{"formula": "GaIn2P2As", "sg": "I-4m2", "case": "(001) plane strained biaxially by -1.5%", "xc": "r2SCAN meta-GGA", "remark": "without LO-TO splitting", "highest zone-center phonon [cm⁻¹]": 345}
{"formula": "ordered K0.5Li0.5AlI4", "sg": "P-3", "xc": "r2SCAN+rVV10", "energy above hull [meV/atom]": 20, "cohesive energy [eV/atom]": 2.83, "density [g/cm³]": 4.01, "formation energy with spin-orbit coupling [eV/atom]": -1.012}
{"formula": "Cs3Zn2PaO6", "sg": "P-3m1", "xc": "HSE06 hybrid DFT", "calculated band gap [eV]": 3.61}
{"formula": "Pb3Zr5", "sg": "P63/mcm", "experimental value": "formation enthalpy = -404 kJ/mol, or -0.524 eV per atom (by direct synthesis calorimetry)", "xc": "r2SCAN meta-GGA", "formation energy [eV per atom]": -0.38}
{"formula": "Al4AgCa", "sg": "C2/m", "xc": "r2SCAN meta-GGA", "volume [Å³ per atom]": 20.1}
{"formula": "ordered In0.5Al0.5Sb", "sg": "P-4m2", "xc": "r2SCAN + spin-orbit coupling", "remark": "The undoped crystal's own electrons and holes change the coefficient by 10 μV/K or more up to 10¹⁸ per cm³ at 900 K, and the second set's often at heavier doping and lower temperature too. Those values hang on the gap, and on giving electrons and holes the same relaxation time. r2SCAN usually makes a gap too narrow. HSE06 gives these bands a gap of 1.02 eV", "undoped conductivity over relaxation time (600 K) [×10¹⁸ per Ω m s]": 0.0014, "undoped conductivity over relaxation time (900 K) [×10¹⁸ per Ω m s]": 0.041}
{"formula": "Zn6Ni5", "sg": "Immm", "xc": "r2SCAN meta-GGA", "resistivity times mean free path along worst axis [×10⁻¹⁶ Ω m²]": 14.3}
{"formula": "Ir4NiY2Ge3", "sg": "P-4m2", "xc": "r2SCAN meta-GGA", "magnetisation [T]": 0.025, "spin polarisation at Fermi level [%]": 5}
{"formula": "silver bismuth telluride", "sg": "R-3m", "xc": "DFT (PBEsol)", "elastic Debye temperature [K]": 172.5}
{"formula": "BaSr2Sb2", "sg": "P-3m1", "case": "at 600 K", "xc": "r2SCAN+rVV10", "lattice thermal conductivity within one 100 nm grain (a) [W/(m K)]": 0.72, "lattice thermal conductivity within one 100 nm grain (b) [W/(m K)]": 0.72, "lattice thermal conductivity within one 100 nm grain (c) [W/(m K)]": 0.87}
{"formula": "Co6Ge2B", "sg": "Amm2", "xc": "r2SCAN meta-GGA", "states at the Fermi level per eV per atom of its element (Co 3d)": 0.76, "states at the Fermi level per eV per atom of its element (Ge 4s)": 0.028, "states at the Fermi level per eV per atom of its element (Ge 4p)": 0.11, "states at the Fermi level per eV per atom of its element (B 2p)": 0.15}
{"formula": "Rb3K2IrO6", "sg": "C2/m", "xc": "r2SCAN meta-GGA", "sizes of spin moments (with spin-orbit coupling, Ir) [μB]": 0.71, "net spin moment (with spin-orbit coupling) [μB per formula unit]": 1.87}
{"formula": "Hg2SnGeAs4", "sg": "I-4", "xc": "r2SCAN+rVV10", "mean Bader basin volume (Hg) [Å³]": 27.8, "mean Bader basin volume (Sn) [Å³]": 25.2, "mean Bader basin volume (Ge) [Å³]": 19.8, "mean Bader basin volume (As) [Å³]": 27.9}
{"formula": "La4N2Te2S", "sg": "C2/m", "xc": "r2SCAN and r2SCAN+rVV10", "electronic permittivity": 7.64, "ionic permittivity": 12.5, "refractive index": 2.76, "birefringence": 0.128, "reflectance below the gap": 0.220, "electronic polarisability [Å³ per formula unit]": 39.1}
{"formula": "TbCuSi", "sg": "P63/mmc", "xc": "r2SCAN meta-GGA", "field gradient Vzz (Cu) [×10²¹ V/m²]": 7.64, "field gradient's asymmetry (Cu)": 0.00, "quadrupole coupling size (Cu) [MHz]": 40.6, "highest NQR line (Cu) [MHz]": 20.3, "field gradient Vzz (Si) [×10²¹ V/m²]": 0.22, "field gradient's asymmetry (Si)": 0.00}
{"formula": "BeCdTe2", "sg": "Pmc21", "xc": "r2SCAN and r2SCAN+rVV10", "remark": "signs depend on the cell's orientation", "ions' part of the Pockels coefficient (r33) [pm/V]": -0.28, "ions' part of the Pockels coefficient (r23) [pm/V]": 0.54, "ions' part of the Pockels coefficient (r42) [pm/V]": 0.12, "ions' part of the Pockels coefficient (r51) [pm/V]": 0.52, "ions' part of the Pockels coefficient (r13) [pm/V]": 0.03}